First-principles data

We ran r²SCAN+rVV10 on C49 ZrSi2(010)/corundum-type Mg4Nb2O9(0001) and found that its shortest distance across is 2.40 Å and its interface dipole is 2.24 eV. When Cu2ZnSnS4 (I-4) is measured, the formation enthalpy is -468 kJ/mol (at 298 K, by reaction calorimetry from simple sulphides). We ran r2SCAN on CZTS (No. 112) and found that its formation energy is -0.58 eV per atom. When DyCuSn (P63mc) is calculated with r2SCAN, the states at the Fermi level per eV per atom of its element (Dy 5d) is 0.21, the states at the Fermi level per eV per atom of its element (Cu 3d) is 0.037, the states at the Fermi level per eV per atom of its element (Sn 5s) is 0.002 and the states at the Fermi level per eV per atom of its element (Sn 5p) is 0.071. We ran r²SCAN+rVV10 on TeS2 (C2) and found that its formation energy is 0.05 eV per atom. We ran r2SCAN on HfPdAu (No. 107) and found that its permittivity at 633 nm (ε1) is 11 and its permittivity at 633 nm (ε2) is 7.2. When melt-quenched amorphous As22Ga20Se36S22 is calculated with r²SCAN+rVV10 (remark: a learned potential made the glass), the density is 4.12 g/cm³. We ran r2SCAN on a random alloy of CoRuMnSn (Fm-3m) and found that its mean nearest neighbour distances (Co–Mn) is 2.62 Å, its mean nearest neighbour distances (Co–Sn) is 2.62 Å, its mean nearest neighbour distances (Ru–Mn) is 2.66 Å and its mean nearest neighbour distances (Ru–Sn) is 2.67 Å. When CaSn2(OH)6 (R-3) is calculated with HSE06 with spin-orbit coupling where it matters, at 300 K, the density-of-states mass of the holes in HSE06 is 1.84 mₑ. When KTlO2 (No. 164) is calculated with PBEsol, the formation energy is -1.07 eV per atom. We ran r²SCAN+rVV10 on CsLi2OsBr8 (No. 2) and found that its net magnetic moment is 0.00 μB per atom. When Rb2KNaCu2P2 (No. 6) is calculated with HSE06, the formation energy is -0.34 eV per atom. We ran HSE06 on a La self-interstitial in La4Zr3O12 (No. 1) and found that its transition level above valence band (+3/+2) is 4.18 eV, its transition level below conduction band (+3/+2) is 1.29 eV, its transition level above valence band (+2/+1) is 4.55 eV and its transition level below conduction band (+2/+1) is 0.93 eV.